First-principles data

When SmFeO3 (Pnma) is measured, the ordered moment is 3.692 μB (single crystal, for Fe, single-crystal neutron diffraction at 300 K). orthoferrite SmFeO3 in Pnma was studied in PBEsol (remark: 4f moments left out), where its spin contribution to the Fe magnetic moment equals 3.46 Bohr magnetons.